Calculated properties

Formula  Space group  System  expt.  Method  Remark  Result
cubic double perovskite ReZnBa2O6  -  -  net moment = 0.024 μB/atom (roughly, the net moment of a canted ferromagnet, at 2 K, by SQUID magnetometry, on a polycrystal)  r2SCAN meta-GGA  -  magnetic polarization J 0.088 T
Pt8In2As  P4/mmm  -  -  r²SCAN, harmonic  -  highest lattice vibrational frequency from the r2SCAN meta-GGA 236 cm-1; lowest phonon frequency at cell-doubling wave vectors from r2SCAN (negative values denote imaginary modes) 26 cm-1; ω_upper/ω_lower of the lowest phonon gap (r2SCAN, 1 if none) 1.08; r2SCAN rms vibrational amplitude of Pt per Cartesian direction at 0 K 0.03097 Å; average force constant of the Pt atoms from the r2SCAN meta-GGA 147 N/m; r2SCAN rms vibrational amplitude of Pt per Cartesian direction at 298 K 0.075 Å
YMn8Fe4  Cm  -  -  r2SCAN meta-GGA  -  C44 58.8 GPa; C55 85.0 GPa; C66 57.7 GPa; C15 5.6 GPa; C25 -4.3 GPa; C35 -2.6 GPa
Ba3Si on amorphous ZrO2  -  -  -  r2SCAN meta-GGA  a learned potential made the glass; this method failed a lab check: effective work function on HfO₂  metal gate effective work function 3.561 eV
Au2SiS3  Pnnm  -  -  r²SCAN+rVV10  -  atomic volume 22.5 Å³ per atom
Zn2Ca2P3  #12  electrons in the conduction band  -  HSE06 + SOC  -  thermopower at 900 K for a doping level of 1e+18 cm⁻³ -526 uV/K; thermopower at 900 K for a doping level of 1e+19 cm⁻³ -423 uV/K; thermopower at 900 K for a doping level of 1e+20 cm⁻³ -227 uV/K; thermopower at 900 K for a doping level of 1e+21 cm⁻³ -49 uV/K
AuCoS2  #166  -  -  r2SCAN meta-GGA  -  Pugh's ratio B/G 2.39; longitudinal elastic wave velocity (v_l) 4.80 km s⁻¹; v_t 2.49 km s⁻¹; average speed of sound 2.79 km s⁻¹; Debye characteristic temperature 324 K; theoretical minimum κ_L 0.83 W m⁻¹ K⁻¹
NaLaScNbO6  R3  -  -  HSE06 hybrid DFT  -  conduction-band effective mass 1.94 m₀
(112)-oriented NiSc3C4 surface  #71  C termination above Sc  -  r2SCAN meta-GGA  -  work function 3.38 eV
C18H20N4NiO6  #2  -  -  r²SCAN+rVV10  -  heat of formation -0.36 eV per atom
AlZnAsS  #160  -  -  r²SCAN+rVV10  -  κ_L along the highest-κ direction at 300 K (r2SCAN, BTE) 19.67 W m⁻¹ K⁻¹
AuNbTi2  #123  -  -  r2SCAN meta-GGA  -  C11 187 GPa; C12 149 GPa; C13 115 GPa; C33 211 GPa; C44 63.9 GPa; C66 59.7 GPa
NiSi2(111) [Fm-3m]/Ca4As2O(001) [I4/mmm]  -  -  -  r²SCAN+rVV10  this method failed a lab check: work of separation  work of interfacial separation 1.01 J/m^2
In3AuCa3Si2  #189  -  -  r2SCAN meta-GGA  -  N(E_F) 0.15 per eV per atom
1T-VSe2  #164  j: 0.9, double counting: fixed, bands: r2scan, kelvin: 600  -  r²SCAN+DMFT at 600 K with J = 0.9 eV and a fixed double counting, paramagnetic  -  DMFT bandgap E_g in the PM phase 0.0 eV; largest persistent on-site moment along one axis in the paramagnetic DMFT solution 0.86 μ_B; largest equal-time local moment ⟨m_z²⟩^(1/2) from dynamical mean-field theory (DMFT) 2.06 μ_B
film of Cu(111) on ZrO2(100) (polar orthorhombic hafnia type)  -  -  -  r²SCAN+rVV10  -  interfacial distance 1.68 Å
Hf2ZnNa2Se6  #12  -  -  r²SCAN+rVV10 shifted to the HSE06 gap  -  calculated absorption onset relative to the band gap 0.57 eV; E_onset (direct absorption, α = 10/μm) 2.61 eV; 589 nm absorption coefficient due to k-conserving transitions 0.00 per μm; ideal solar conversion efficiency of a 0.5 micron thick PV cell without phonon-assisted absorption 11.8 %
dolomite-type SrSnB2O6  #148  -  -  r2SCAN meta-GGA  -  thermal pressure slope ∂P_th/∂T along a at 300 K 1.6 MPa/K; thermal pressure coefficient along the b axis at 300 K 1.6 MPa/K; c-axis thermal pressure coefficient at 300 K 1.3 MPa/K
Co2SrBaO6  #187  -  -  HSE06 hybrid DFT  -  calculated bandgap 2.67 eV
PtNb2Ta5  #12  -  -  r2SCAN meta-GGA  -  C46 -3.1 GPa
α-V2Cu3O8  -  -  -  r2SCAN meta-GGA  -  maximum phonon wavenumber 953 cm-1; maximum ω_LO(Γ) 953 cm-1; ⟨ω_ph⟩ 380 cm-1; θ_D (from mean phonon frequency) 728 K; maximum phonon gap 130 cm-1; zero-point vibrational energy (ZPVE) 70.6 meV per atom
AlCoTi  #189  -  -  r2SCAN meta-GGA  metallic, and in good metals electrons carry most of the heat  Pugh's ratio B/G 2.18; longitudinal elastic wave velocity (v_l) 6.65 km s⁻¹; v_t 3.54 km s⁻¹; average speed of sound 3.96 km s⁻¹; Debye characteristic temperature 493 K; theoretical minimum κ_L 1.3 W m⁻¹ K⁻¹
RuYPO  #129  -  -  SevenNet-l3i5 (machine-learned potential)  -  heat of formation -1.99 eV per atom
VTi2O4  #43  -  -  r²SCAN+U and HSE06  -  maximum longitudinal piezoelectric stress coefficient 0.48 C m⁻²; largest longitudinal piezoelectric modulus d 1.1 pC/N; largest shear piezoelectric strain coefficient 1.0 pC/N; magnitude of d_h 1.5 pC/N; highest longitudinal piezoelectric coefficient g 7.3 mV m/N; highest electromechanical coupling constant K² (thickness mode) 0.4 %
paraelectric SbSI  -  -  -  r²SCAN + SOC  -  intrinsic Seebeck coefficient at 900 K with DOS scattering -819 uV/K
CdSe2  P-421m  -  -  r²SCAN+rVV10  -  theoretical density 5.88 g cm⁻³; formation energy ΔE_cp relative to the most competing phases 83 meV per atom; atomisation energy per atom 2.65 eV per atom
CuV3Ta2  #194  -  -  r2SCAN meta-GGA  -  imaginary dielectric function ε_2 (interband only) at 0.5 eV 130; imaginary dielectric function ε_2 (interband only) at 0.75 eV 69; imaginary dielectric function ε_2 (interband only) at 1 eV 57; imaginary dielectric function ε_2 (interband only) at 1.25 eV 42; imaginary dielectric function ε_2 (interband only) at 1.5 eV 29; imaginary dielectric function ε_2 (interband only) at 2 eV 23
Ba3MgSb2O9  P63/mmc  -  -  r²SCAN shifted to the HSE06 gap  -  ordinary-ray index of refraction at a wavelength of 589 nm 1.92; index of refraction along c at a wavelength of 589 nm 1.93
AlGaBeTe4  #82  ε_biax = +0.8% in the (001) plane  -  DFT (PBEsol)  -  lowest optical-branch frequency at the BZ center (negative for an imaginary mode) 66.50 cm-1
ZnMnSn2O6  R3  -  -  r²SCAN+U  -  averaged Zn self-IFC 115 N/m; averaged Mn self-IFC 138 N/m; averaged Sn self-IFC 424 N/m; averaged O self-IFC 202 N/m
P63mc BeO(10-10) on Fd-3m Si(100)  -  -  -  r²SCAN+rVV10 with HSE06 band edges  -  valence-band edge of BeO above that of Si -4.73 eV; conduction-band edge of BeO above that of Si 3.74 eV
Sr2Si5N8  Cc  -  -  an estimate of Ce³⁺'s light (PBEsol ΔSCF and a learned potential's force constants, scaled to measurement)  -  est. Ce(III) 5d-to-4f transition energy in emission 2.72 eV